Simulation summary

Q: What does DFT (r2SCAN) give for Au2GaAl6 (Immm)?
A: The volume is 18.1 Å3/atom.

Task: estimate the DFT (r2SCAN) result for B6P (R-3m).
Answer: volume 8.7 Å3/atom

Q: What does hybrid DFT (HSE06) give for MgHfIrZn (F-43m)?
A: The volume is 16.6 Å3/atom.

Task: estimate the DFT (r2SCAN) result for Hf2BSe (R-3m).
Answer: volume 17.0 Å3/atom

Q: What does r²SCAN+rVV10 give for a random mixed crystal of ScSb1−xAsx (x = 0.267) (Fm-3m, No. 225)?
A: The volume is 23.8 Å3/atom.

Q: What does DFT (r2SCAN) give for Ag2SrGeCl6 (R3, No. 146)?
A: The volume is 26.6 Å3/atom.

In experiments on Sr2LuRuO6 (P21/c), the volume is 13.36 Å³/atom (diffraction).
Q: What does SevenNet-l3i5 (machine-learned potential) give for Sr2LuRuO6 (P4/mmm, No. 123) (remark: not the ground state)?
A: The volume is 13.9 Å3/atom.

Q: What does DFT (r2SCAN) give for Na2FeN2 (Ibam, No. 72)?
A: The volume is 12.9 Å3/atom.